Cu2NiO6Si in No. 146, start: HSE06 by G₀W₀@HSE06 -> QP energy gap Eg from HSE06-based G0W0 1.29 eV, minimum spin-conserving direct band gap (HSE06+G0W0) 1.31 eV, spin splitting of the conduction band edge (HSE06+G0W0) 4.01 eV, valence band edge spin splitting (HSE06+G0W0) 0.40 eV
H2Mg7O16Si4 in No. 5 by RPBE (remark: in the model cell's axes, which needn't be the real crystal's) -> C11 210 GPa, C12 50.6 GPa, C13 69.2 GPa, C33 238 GPa, C44 72.3 GPa, C66 68.6 GPa
Ba6I3NSe2 in No. 12 by r2SCAN+rVV10 -> mean atoms-in-molecules (AIM) basin volume for Ba 29.7 Å^3, mean atoms-in-molecules (AIM) basin volume for N 23.6 Å^3, mean atoms-in-molecules (AIM) basin volume for Se 41.2 Å^3, mean atoms-in-molecules (AIM) basin volume for I 50.2 Å^3
CuMoSi2 in No. 129 by r2SCAN -> volumetric mass density 6.88 g/cm³, energy relative to competing phases 46 meV atom⁻¹, energy of cohesion 5.02 eV atom⁻¹, total density of states (TDOS) at EF 0.18 per eV per atom
rucklidgeite (Bi2PbTe4) in No. 166, holes in the valence band by r2SCAN+SOC (remark: The undoped crystal's own electrons and holes change the coefficient by 10 μV/K or more up to 10¹⁹ per cm³ at 300 K, up to 10²⁰ at 600 K and up to 10²⁰ at 900 K, and the second set's often at heavier doping and lower temperature too. Those values hang on the gap, and on giving electrons and holes the same relaxation time. r2SCAN usually makes a gap too narrow. HSE06 gives these bands a gap of 0.11 eV) -> Seebeck coefficient S at T = 300 K and doping concentration 1e+18 cm⁻³ 105 μV/K, Seebeck coefficient S at T = 300 K and doping concentration 1e+19 cm⁻³ 268 μV/K, Seebeck coefficient S at T = 300 K and doping concentration 1e+20 cm⁻³ 123 μV/K, Seebeck coefficient S at T = 300 K and doping concentration 1e+21 cm⁻³ 33 μV/K
Cd2ZnS3 in Cmc21 by r2SCAN+rVV10 -> volumetric mass density 4.66 g/cm³, energy relative to competing phases 3 meV atom⁻¹, energy of cohesion 3.11 eV atom⁻¹
(110) CsCl-type AlNi surface, AlNi-terminated, with AlNi beneath by r2SCAN -> surface energy γ 1.78 J/m^2
Eu2Ru2O7 in Fd-3m by r2SCAN -> DOS at the Fermi level 0.99 per eV per atom
zinc-blende SiGe in F-43m, +1.2% uniaxial strain along [001] by LDA -> lowest optical phonon frequency at Γ (imaginary shown as negative) 408.9 cm⁻¹
Br6Li2NaP in No. 148 by PBEsol -> lowest optical phonon frequency at Γ (imaginary shown as negative) 65.83 cm⁻¹, mean electronic dielectric constant ε∞ 4.207, direction-averaged n(0) 2.051, refractive index difference ne − no -0.259
Ga7MgZn2 in No. 65 by r2SCAN -> Im ε_inter at ħω = 0.5 eV 98, Im ε_inter at ħω = 0.75 eV 79, Im ε_inter at ħω = 1 eV 53, Im ε_inter at ħω = 1.25 eV 49, Im ε_inter at ħω = 1.5 eV 66, Im ε_inter at ħω = 2 eV 40
BaCu2Sn in No. 194 by r2SCAN -> nearest-neighbour bond length d(Cu–Sn) 2.62 Å, nearest-neighbour bond length d(Ba–Cu) 3.19 Å
Ga3ZnZr4 in No. 44 by r2SCAN -> net spin moment 0.00 μB/atom
Cd4Zn2Se2Te3S in P1, +2% biaxial strain in the (100) plane, other dimensions held by r2SCAN -> energy relative to the unstrained structure 8.070 meV atom⁻¹, ⟨σ∥⟩ (tension positive) 2.131 GPa
beta-W-type InNb3 by r2SCAN -> average volume per atom 18.7 Å^3/atom; vs observed: volume = 18.64 Å³/atom (diffraction)
GeO8Sb2Sr in No. 12 by LAK -> me* 0.38 m₀
LaN6Ti4 in No. 63 by r2SCAN+DMFT at 600 K with no U on the anions, paramagnetic, from the conductivity under 0.5 eV -> DMFT plasma frequency from the optical conductivity below 0.5 eV 2.64 eV
C5H12CdCl3N in No. 9 by r2SCAN+rVV10 shifted to the HSE06 gap -> refractive index extrapolated to infinite wavelength 1.70, electronic part of the relative permittivity (εel) 2.88, refractive index at 589 nm 1.72, long-wavelength Δn 0.023, birefringence Δn at 589 nm 0.025, Abbe number 48
AgCl4In in No. 82 by r2SCAN -> me* 0.52 m₀
FeS6V2 in No. 12, uniaxial strain ∥ [010]: +2% by r2SCAN+D3(BJ) -> maximum distance from V to its first-shell neighbors 2.513 Å, average strain perpendicular to the loading direction -0.576 %
amorphous Sc2O3, holes trapped by the film itself, mean over sites by HSE06 (remark: this method missed its lab check; a learned potential made the glass; only 1 of 6 sites gave a value) -> unrelaxed charge transition level from E_VBM, +2 → +1 in the +2 geometry 5.40 eV, vertical CTL (+2 → +1) depth from the CBM 0.19 eV, unrelaxed charge transition level from E_VBM, +1 → +2 in the +1 geometry -0.61 eV, vertical CTL (+1 → +2) depth from the CBM 5.93 eV
FLaS in No. 194 by r2SCAN -> nearest-neighbour bond length d(La–F) 2.41 Å, nearest-neighbour bond length d(La–S) 3.10 Å
La5As4Br in I4/m, (001) surface by r2SCAN+rVV10 -> surface energy γ 0.74 J/m^2
Nb4O6Sr in No. 123 by r2SCAN -> electron–phonon coupling constant λ 0.35, proportion of the total e-ph coupling strength λ carried by the three lowest-lying branches 2 %, superconducting critical temperature Tc 0.14 K, anisotropic Tc 2.9 K, McMillan Tc 0.16 K, Allen-Dynes superconducting critical temperature 0.16 K
Li3Zn2 in No. 166 by r2SCAN -> VLT (10 nm film) 48 %, spectral extent of optical hyperbolicity 0.00 eV, mean interband ε″ (800–2500 nm) 26
kesterite-type Cu2SiTe4Zn by HSEsol -> net spin moment 0.00 μB/atom
K3Pm2Se6Tb in No. 12 by r2SCAN+rVV10 -> valence-band separation Ev1 − Ev2 0.00 eV
C8H8O4Zn in No. 2 by r2SCAN+rVV10 -> nearest-neighbour bond length d(H–C) 1.09 Å, nearest-neighbour bond length d(C–O) 1.26 Å, nearest-neighbour bond length d(Zn–O) 1.91 Å
GeMn2Ni2Si in No. 26 by r2SCAN -> ΔEf -0.42 eV atom⁻¹
beta-BFe in No. 62, at 300 kelvin by r2SCAN -> phonon frequency at 50% of cumulative κ_lat (grain size 100 nm) 164 cm⁻¹, phonon frequency at 90% of cumulative κ_lat (grain size 100 nm) 228 cm⁻¹
FeTaTe2 in No. 156, all spins aligned parallel by rVV10 -> DOS near EF (about ±0.4 eV) 0.568 states/eV per atom, spin polarization P close to the Fermi level -52.56 %, highest spin magnetic moment among all atomic sites 0.949 μ_B
BiLiNa4O5 in No. 12 by r2SCAN -> electron occupation of the 6s subshell per bismuth atom 1.0, occupied Bi 6s band center relative to the valence band maximum -8.12 eV, electron occupation of the 6p subshell per bismuth atom 1.2, occupied Bi 6p band center relative to the valence band maximum -3.25 eV, electron occupation of the 2p subshell per oxygen atom 5.2, occupied O 2p band center relative to the valence band maximum -1.24 eV